Calculated properties

Within r2SCAN+U, WScCa2O6 (space group No. 14) (remark: without LO-TO splitting) is found to have a highest-frequency Γ mode without LO–TO splitting of 806 1/cm.
Within r2SCAN+rVV10, InMg2CuSe4 (space group No. 8) is found to have an average phonon frequency of 163 1/cm, a θ_D (from mean phonon frequency) of 313 K, a largest gap in the phonon spectrum of 25 1/cm, a zero-point energy of 30.4 meV per atom and an isochoric specific heat capacity (298 K) of 0.344 J g⁻¹ K⁻¹.
MgZn2As2O8 (space group No. 14) was studied in r2SCAN, where its average Mg vibrational frequency ω_av equals 295 1/cm, its average Zn vibrational frequency ω_av equals 183 1/cm, its average As vibrational frequency ω_av equals 333 1/cm and its average O vibrational frequency ω_av equals 470 1/cm.
C20H12CuN2O4 (space group No. 15) was studied in r2SCAN+rVV10, where its local magnetic moment on N equals 0.05 μB and its local magnetic moment on Cu equals 0.64 μB.
Within r2SCAN, Zr5GeSb3 (space group P63/mcm) is found to have an ω_p (E ∥ a) of 2.5 eV and a plasma frequency ω_p along c of 3.3 eV.
Co3ZnTe4 (space group No. 215) was studied in r2SCAN, where its incompressibility equals 49 GPa.
Within r2SCAN+rVV10, C5H9N2O8Tm (space group No. 20) is found to have a C44 of 19.5 GPa, a C55 of 20.3 GPa and a C66 of 11.5 GPa.
Mg3Pt2Ga (space group Ibam) was studied in r2SCAN, where its DOS at E_F equals 0.40 per eV per atom.
In the lab, ZrCl2 (R3m) shows a = 3.382, c = 19.378 Å (3-layer polytype, single crystal, single-crystal X-ray diffraction). Within PBE, 3R-ZrCl2 (space group No. 160) is found to have a c lattice constant of 22.576 angstrom.
SnP2Se6 (space group R3) was studied in r2SCAN+rVV10 shifted to the HSE06 gap, where its long-wavelength index of refraction equals 2.91, its ε_∞ equals 8.47, its n(589 nm) equals 3.40, its optical anisotropy Δn in the long-wavelength limit equals 0.387, its birefringence (λ = 589 nm) equals 0.455 and its direct-transition absorption onset at α = 1 × 10⁴ cm⁻¹ equals 1.64 eV.
A Li-for-Cd substitution in GaCd2AgSe4 (space group No. 121) was studied in r2SCAN+rVV10 with HSE06 band edges, where its acceptor level (0/-1) above E_v equals 0.07 eV and its acceptor level (0/-1) below E_c equals 1.38 eV.
Within r2SCAN, ZnKAs (space group No. 194) is found to have a modulus of rigidity of 26 GPa and a Young modulus of 64 GPa.